Simulation summary

## K3Sc3TcO8 (space group R-3m, #166)
DFT-r2SCAN results
distance to the convex hull: 0.0 meV atom⁻¹
cohesive energy (E_coh): 5.70 eV/atom
density: 3.71 g/cm³

## InSn(BF4)F2 (space group C2, #5)
DFT-HSE06 results
high-frequency dielectric constant: 2.47
RI: 1.57
linear birefringence: 0.061
sub-bandgap reflectance: 0.049
optical polarizability: 13.6 Å³ per formula unit

## LiTlUS3 (space group Cmcm, #63)
DFT-r2SCAN results
valence band effective density of states Nv at room temperature: 3e+20 cm^-3
E(VB) − E(VB−1) in the spin channel of the valence-band maximum: 0.00 eV
energy offset to the valence-band maximum of the other spin channel: 1.17 eV

## B2 CsAu
DFT-r2SCAN results
cell volume per atom: 39.0 Å³/atom
experimental value: volume 38.71 Å³/atom (diffraction)

## MgCrIr4Ga2 (space group P4/mmm, #123), 193Ir Mössbauer spectrum
DFT-r2SCAN results
δIS (Ir, rel. to Ir metal): -0.60 mm/s

## Mn3Ni14Be8Si3 (space group P4/nmm, #129)
DFT-r2SCAN results
modulus of rigidity (G): 72 GPa
modulus of elasticity in tension: 192 GPa

## Ta5VRu6 (space group Immm)
DFT-r2SCAN results
absolute local spin moment on V including SOC: 1.31 Bohr magnetons

## BeV2O6 (space group C2/c, #15)
DFT-r2SCAN results
number of electrons in occupied 3d states per V atom: 2.9
V 3d-band center vs. VBM (occupied states): -3.26 eV
number of electrons in occupied 2p states per O atom: 4.8
O 2p-band center vs. VBM (occupied states): -2.25 eV